Formula & Symmetry & Case & Method & Average volume per atom [Å³/atom] & observed \\
\hline
TmPtOS2Cl & P-3m1 & - & vdW-DF-cx & 18 & - \\
potassium rhodium indium hydride K₂RhInH₆ & R3m, No. 160 & - & HSE06 & 16 & - \\
intermetallic YMgAu & P-62m, No. 189 & - & r2SCAN & 23 & - \\
osarsite (OsAsS) & P21/c & - & r2SCAN & 16 & - \\
lanthanum platinum hydride La₂Pt₂H & Amm2, No. 38 & - & r²SCAN+rVV10 & 20 & - \\
cervantite (SbO₂) & - & - & r2SCAN & 13 & volume = 12.83 Å³/atom (diffraction) \\
tin silicide SnSi₃ & P3m1, No. 156 & -2% biaxial strain in the (0001) plane & PET-MAD-S 1.6 (machine-learned potential) & 23 & - \\
Si₂B₇N₉ & R3m, No. 160 & - & PBE & 12 & - \\